DFT results

At the r²SCAN+rVV10 level, HgBa2S3 [Pnma] shows a constant-volume heat capacity at 50 K of 62.4 J/(mol K), a constant-volume heat capacity at 100 K of 106.2 J/(mol K), a constant-volume heat capacity at 200 K of 135.0 J/(mol K), a constant-volume heat capacity at 298 K of 142.8 J/(mol K), a constant-volume heat capacity at 600 K of 147.6 J/(mol K) and a constant-volume heat capacity at 1000 K of 148.8 J/(mol K). At the r²SCAN level, ZnHgS2 [Pmc2_1] shows a constant-volume heat capacity at 50 K of 34.4 J/(mol K), a constant-volume heat capacity at 100 K of 59.2 J/(mol K), a constant-volume heat capacity at 200 K of 84.4 J/(mol K), a constant-volume heat capacity at 298 K of 92.0 J/(mol K), a constant-volume heat capacity at 600 K of 97.6 J/(mol K) and a constant-volume heat capacity at 1000 K of 99.2 J/(mol K). According to r²SCAN, InLa12Si5 [Immm] has a ΔE_hull of 22 meV/atom, a cohesive energy of 4.62 eV atom⁻¹, a N(EF) of 0.81 per eV per atom, a bare electronic specific heat coefficient γ of 34.6 mJ/(mol K²) and a density of 5.75 g/cm3. According to r²SCAN, Al3Mo2V2 [R-3m] has a cohesive energy of 4.72 eV atom⁻¹, a N(EF) of 0.85 per eV per atom, a bare electronic specific heat coefficient γ of 14.07 mJ/(mol K²) and a density of 6.15 g/cm3. According to PET-MAD, harmonic, at constant volume, on a structure that the potential relaxed and DFT didn't, SnZr2O6 [Pbcn] has a constant-volume heat capacity CV at 298 K (MLIP, harmonic approximation) of 171.0 J/(mol K). At the r²SCAN level, In3PtY10 [P6_3/mmc] shows a ΔE_hull of 8 meV/atom, a cohesive energy of 4.41 eV atom⁻¹, a N(EF) of 0.64 per eV per atom, a bare electronic specific heat coefficient γ of 21.0 mJ/(mol K²), a density of 5.78 g/cm3 and an E_form (SOC) of -0.545 eV atom⁻¹. At the r²SCAN level, Tc2O5 [C2/c] shows a ΔE_hull of 18 meV/atom, a cohesive energy of 5.35 eV atom⁻¹, a N(EF) of 0.50 per eV per atom, a bare electronic specific heat coefficient γ of 8.19 mJ/(mol K²) and a density of 5.95 g/cm3. According to r²SCAN, Sc2GeS [R-3m] has a ΔE_hull of 24 meV/atom, a cohesive energy of 5.24 eV atom⁻¹, a N(EF) of 0.20 per eV per atom, a bare electronic specific heat coefficient γ of 1.88 mJ/(mol K²) and a density of 4.15 g/cm3. At the r²SCAN level, Al4FeMn [P4/mmm] shows a ΔE_hull of 35 meV/atom, a cohesive energy of 3.93 eV atom⁻¹, a N(EF) of 0.21 per eV per atom, a bare electronic specific heat coefficient γ of 2.94 mJ/(mol K²) and a density of 4.54 g/cm3. According to r²SCAN+rVV10, YbS2Cl2 [P-1] has a ΔE_hull of 90 meV/atom, a cohesive energy of 3.80 eV atom⁻¹, a N(EF) of 0.99 per eV per atom, a bare electronic specific heat coefficient γ of 11.65 mJ/(mol K²), a density of 4.19 g/cm3 and an E_form (SOC) of -1.595 eV atom⁻¹. According to r²SCAN, Ni2Ga alloyed with Pt at 3 of 16 Ni positions and In at 2 of 8 Ga positions (remark: it fails the test of stability) has a relative formation volume ΔVf/V_elements of -13.3 %, an energy of formation ΔEf of -0.322 eV/atom and an E(compound) − E(competing phases) of 0.056 eV/atom. At the PBEsol level, RuTe2 [Pa-3] (at 1 GPa) shows a lowest zone-center optical phonon frequency (negative if imaginary) of 100.8 cm^-1, an orientation-averaged linear thermal expansion coefficient αL(300 K) of 6.683 ×10⁻⁶ K⁻¹, a heat-capacity-weighted average of the mode Grüneisen parameters at 300 K of 1.526, an isobaric heat capacity Cp at T = 300 K of 71.34 J/(mol K) and an absolute entropy at 298.15 K of 96.09 J/(mol K). Experiment gives RuTe2 (Pa-3) at ambient pressure a heat capacity of 72.42 J/(mol K) (powder, 298.15 K, adiabatic calorimetry) and a standard entropy of 94.95 J/(mol K) (powder, 298.15 K, adiabatic calorimetry). At the r²SCAN level, PaPd3K2S6 [Fmmm] shows a ΔE_hull of 9 meV/atom, a cohesive energy of 4.34 eV atom⁻¹, a N(EF) of 0.47 per eV per atom, a bare electronic specific heat coefficient γ of 13.3 mJ/(mol K²), a density of 4.70 g/cm3 and an E_form (SOC) of -1.172 eV atom⁻¹. At the r²SCAN level, AuRh3Sc4 [Pmmm] shows a ΔE_hull of 41 meV/atom, a cohesive energy of 5.46 eV atom⁻¹, a N(EF) of 0.49 per eV per atom, a bare electronic specific heat coefficient γ of 9.20 mJ/(mol K²), a density of 8.23 g/cm3 and an E_form (SOC) of -0.986 eV atom⁻¹. According to PBEsol+DMFT, Co2Cr4CAs [P-3m1] has a Sommerfeld constant of 31.920 mJ/(mol K²). According to r²SCAN, Ga4Pd3Ni [R3] has a ΔE_hull of 27 meV/atom, a cohesive energy of 4.10 eV atom⁻¹, a N(EF) of 0.28 per eV per atom, a bare electronic specific heat coefficient γ of 5.28 mJ/(mol K²) and a density of 9.62 g/cm3.